First-principles data

ZnRhY<sub>2</sub> (P4/mmm) by DFT (r2SCAN) => volume 21.3 Å³/atom
Ga<sub>2</sub>AlPAs<sub>2</sub> (I-4m2), [100] axis strained uniaxially by +2% by DFT-LDA => volume 21.6 Å³/atom
Y<sub>5</sub>SiS<sub>4</sub> (I4/m) by DFT (PBEsol) => volume 21.1 Å³/atom
Pb3MgSnTe5 (R3m) by rev-vdW-DF2 => volume 33.8 Å³/atom
Zn<sub>4</sub>Au<sub>3</sub>AgSr<sub>2</sub> (P-4m2) by DFT (r2SCAN) => volume 21.3 Å³/atom
Sr12Ag2InGa (Cmmm) by DFT (PBEsol) => volume 40.3 Å³/atom
Cu<sub>5</sub>Ir<sub>3</sub> (R-3m) by DFT (r2SCAN) => volume 12.8 Å³/atom
Al<sub>2</sub>Mn<sub>5</sub>Si<sub>3</sub> (P4mm) by DFT (r2SCAN) => volume 13.4 Å³/atom
SnPdSc (F-43m) by PET-OMAD-S (machine-learned potential) => volume 21.1 Å³/atom
Li2InGaSe2Te2 (P1) by DFT (PBEsol) => volume 27.4 Å³/atom
RaK<sub>2</sub>F<sub>4</sub> (I4<sub>1</sub>/amd) by DFT (r2SCAN) => volume 20.2 Å³/atom
C<sub>5</sub>FeO<sub>5</sub> (C2/c) by MACE-MPA-0+D3(BJ) (machine-learned potential) => volume 16.3 Å³/atom; vs lab value: volume = 16.01 Å³/atom (diffraction)